Researchers measured C12H8AgN5O3 (C2, Z = 2, 293 K, diffraction) and found that its conventional cell volume is 664.4 Å³.

Researchers measured SrB6 (cubic, Pm-3m, Z = 1) and found that its conventional cell volume is 74.04 Å³.